DFT results

- RbCeNiSe3 (space group Cmcm): r2SCAN+rVV10 cell volume per atom 27.6 Å³/atom
- MnMoIr6 (space group P-3m1), SL with (m, n) = (2, 2): PET-OMat-S (machine-learned potential) cell volume per atom 14.3 Å³/atom
- PtCu5 (space group P2/m): DFT-PBEsol cell volume per atom 12.1 Å³/atom
- Ca2MgO3 (space group P-3m1): DFT (LDA) cell volume per atom 11.7 Å³/atom
- AgCu3Al2 (space group P3m1): EAM (force field) cell volume per atom 14.5 Å³/atom
- CSi9 (space group I-4): DFT (LDA) cell volume per atom 17.2 Å³/atom
- Ba3Cu6SiGe2 (space group C2/m), +2.25% biaxial strain in the (001) plane: HSE12 cell volume per atom 22.9 Å³/atom
- Rb3MnNp2Te6 (space group C2/m): r2SCAN+rVV10 cell volume per atom 36.6 Å³/atom
- Rb2ZnSnCl6 (space group P1): r2SCAN+rVV10 cell volume per atom 29.9 Å³/atom
- NbMn4Mg (space group F-43m): DFT (LDA) (remark: doubtful) cell volume per atom 12.3 Å³/atom
- SbInF6 (space group R-3): SCAN+rVV10 cell volume per atom 15.0 Å³/atom
- La8Pd5Au (space group I-4): DFT-r2SCAN cell volume per atom 28.1 Å³/atom
- RuPt2 (space group P-3m1): DFT-PBEsol cell volume per atom 14.5 Å³/atom
- KNaYF5 (space group C2/c): DFT-r2SCAN cell volume per atom 18.4 Å³/atom
- HfCo2Si2 (space group I4/mmm): DFT-PBEsol cell volume per atom 13.0 Å³/atom
- CdAu2F8 (space group C2/m): DFT (LDA) cell volume per atom 14.0 Å³/atom; vs expt.: CdAu2F8 (P4/mcc): volume 15.55 Å³/atom (diffraction)
- CuIr2O5 (space group Pc): DFT-r2SCAN cell volume per atom 10.4 Å³/atom
- Al2SbBi (space group P-4m2): MS0 cell volume per atom 31.0 Å³/atom
- ZrCoNiSi2 (space group I-4m2), +1% uniaxial strain along [001]: PET-OMat-S (machine-learned potential) cell volume per atom 13.7 Å³/atom
- Y13Ag2 (space group P-1): DFT-r2SCAN cell volume per atom 30.7 Å³/atom
- InZnI3 (space group C2/m): rev-vdW-DF2 cell volume per atom 38.2 Å³/atom
- Zr2SSeTe2 (space group P3m1), -2% biaxial strain in the (0001) plane: r2SCAN+rVV10 cell volume per atom 26.9 Å³/atom
- InPaBr6 (space group C2/m): r2SCAN+rVV10 cell volume per atom 36.6 Å³/atom
- HoGa2 (space group Imma): DFT-HSE06 cell volume per atom 19.9 Å³/atom; vs expt.: HoGa2 (P6/mmm): volume 20.51 Å³/atom (diffraction)
- TiGe2O6 (space group C2/c): r2SCAN+rVV10 cell volume per atom 12.7 Å³/atom
- AuIn (space group P63/mmc): DFT-PBEsol cell volume per atom 21.9 Å³/atom
- ZrSnS4 (space group Cm): vdW-DF3-opt1 cell volume per atom 22.6 Å³/atom
- NiSO4 (space group Cmcm): HSEsol cell volume per atom 10.4 Å³/atom; vs expt.: volume 10.68 Å³/atom (diffraction)
- La3S4 (space group Cmmm): DFT-r2SCAN cell volume per atom 29.3 Å³/atom; vs expt.: La3S4 (I-43d): volume 23.76 Å³/atom (diffraction)
- TaPd2Zn (space group P4/mmm): r2SCAN+rVV10 cell volume per atom 14.9 Å³/atom
- LaSeS (space group P21/c): DFT-r2SCAN cell volume per atom 24.6 Å³/atom
- C4H12Br4FeP (space group F-43m): r2SCAN+D3(BJ) cell volume per atom 15.1 Å³/atom